First-principles data

Boltzmann equation in r2SCAN+rVV10 run on Ga4GeSb2Te (I-42m) finished: relative coherence contribution to the lattice thermal conductivity at 300 K (BTE, r2SCAN) = 1.00 %, ratio of largest to smallest principal lattice thermal conductivity at 300 K from the phonon Boltzmann equation at the r²SCAN level = 1.14, r2SCAN BTE phonon thermal conductivity κph in the direction of poorest heat conduction at 300 K = 12.33 W m⁻¹ K⁻¹, mean fractional phonon linewidth at T = 300 K from r²SCAN Boltzmann transport calculations = 0.80 %, mean κ_lat at T = 300 K obtained by solving the phonon Boltzmann equation with r2SCAN force constants = 13.46 W m⁻¹ K⁻¹
r2SCAN with the coupling to phonons run on Hf2ZrTiN4 (R-3m) finished: electronic heat capacity coefficient γel (r2SCAN functional) = 11.74 mJ/(mol K²)
r2SCAN meta-GGA run on Ti₆NO (R3̄) finished: unit-cell parameter a = 5.124 Å, length of lattice vector c = 14.44 Å, crystal density = 4.813 g/cm^3, average nearest-neighbor distance = 2.056 Å
r2SCAN meta-GGA run on LaPd2Sb (R-3m) finished: orbital-resolved DOS at EF for La 5d (eV⁻¹ per La atom) = 0.61, orbital-resolved DOS at EF for La 4f (eV⁻¹ per La atom) = 0.056, orbital-resolved DOS at EF for Pd 4d (eV⁻¹ per Pd atom) = 0.14, orbital-resolved DOS at EF for Sb 5s (eV⁻¹ per Sb atom) = 0.027, orbital-resolved DOS at EF for Sb 5p (eV⁻¹ per Sb atom) = 0.21
r2SCAN meta-GGA run on CaRuBO₅ (C2/c) finished: calculated smallest direct gap = 1.01 eV
r2SCAN+rVV10 run on K2TiI2Cl4 (I4/mmm) finished: mean Bader atomic volume of potassium = 23.0 Å^3, mean Bader atomic volume of titanium = 8.8 Å^3, mean Bader atomic volume of iodine = 45.4 Å^3, mean Bader atomic volume of chlorine = 32.0 Å^3
r2SCAN meta-GGA run on Cr5Rh6Al (Immm) finished: N(EF) = 0.80 per eV per atom
r2SCAN meta-GGA run on K₂NaTcO₄ (I4̄) finished: calculated smallest direct gap = 0.99 eV
r2SCAN meta-GGA run on Ni₇GaSb₂As₂ (I4/mmm) finished: volume = 15.2 A^3/atom
DFT (PBEsol) run on CaPdO3 (P63mc) finished: lowest Γ-point phonon frequency excluding acoustic modes (imaginary reported as negative) = -196.3 cm⁻¹, average ε∞ = 5.679, long-wavelength refractive index n∞ averaged over polarisation directions = 2.383
r2SCAN meta-GGA run on shandite-type Ni₃Sn₂S₂ finished: calculated E_gap = 0.00 eV [expt.: band gap 0 eV (metallic, no gap)]
r2SCAN meta-GGA run on Cu₂Al₃ (P3̄m1), sheared by +3.6% between the [112̄0] and [0001] axes finished: lowest Γ-point phonon frequency excluding acoustic modes (imaginary reported as negative) = 129.6 cm⁻¹